Simulation summary

When Rh₂La₃Ge₄ (C2/m, monoclinic) is calculated with r2SCAN, the V/N is 22 Å3/atom.
When magnesium orthosilicate (Mg₂SiO₄) (Cmc2₁, orthorhombic) (under 15 GPa pressure) is calculated with rigid-ion Morse (force field), the V/N is 9 Å3/atom. When Mg2SiO4 (Pnma) at ambient pressure is measured, the volume is 10.31 Å³/atom (77 K, diffraction).
When Y4Pd6Pt7 (Im-3m) is calculated with r2SCAN, the V/N is 18 Å3/atom.
We ran r2SCAN+U on WVMn₂O₆ (P1, triclinic) and found that its V/N is 11 Å3/atom.